Crystal & Space group & System & Theory & Remark & Result & measured \\
\hline
wurtzite BP & P6₃mc, No. 186 & +1.6% biaxial strain in the (11-20) plane & SCAN & - & calculated band gap 1.3 eV & unstrained BP (F-43m): band gap 2.1 eV \\
NaAuBi & P4/nmm & - & r2SCAN & - & density 9.19 g/cm³; energy above competing phases 90 meV/atom; cohesive energy 2.50 eV/atom; states at Fermi level 0.39 per eV per atom & - \\
cubic TaZn₂ & Fd3̄m, No. 227 & - & PBEsol, at 300 K with vibrations & - & volume at 300 K with vibrations by PBEsol 14.47 Å³ per atom & - \\
HfVGe2 & P4/mmm & - & PBEsol & not the ground state & lowest optical phonon at the zone centre (negative if imaginary) 63.10 cm⁻¹ & - \\
monoclinic KYP₂S₆ & P2₁, No. 4 & - & HSE06 & - & calculated least direct gap 3.65 eV & - \\
monoclinic CsLuI₄ & P2/c, No. 13 & - & HSEsol & - & calculated least direct gap 4.32 eV; density 4.54 g/cm³; energy above competing phases 51 meV/atom & - \\
zinc-blende ZnO & - & - & PBEsol & - & hole mass (harmonic mean over directions) 0.346 m_e; shear modulus (Hill average) 38.84 GPa; Young's modulus (Hill average) 107.1 GPa; elastic constant C11 171.9 GPa; elastic constant C12 134.4 GPa & ZnO (P63mc): hole mass 0.59 m_e (overall value), Young's modulus 120 GPa (303 K); ZnO (zincite, P63mc): shear modulus 46.8 GPa (single crystal, 298 K) \\
Cs2AgSbBr6 double perovskite & Fm-3m & interstitial H & r2SCAN+rVV10, against HSE06's band edges & - & defect's donor level, below the conduction-band bottom 0.93 eV; defect's acceptor level, above the valence-band top 0.57 eV; defect's deepest level, from the nearer band edge 0.57 eV & - \\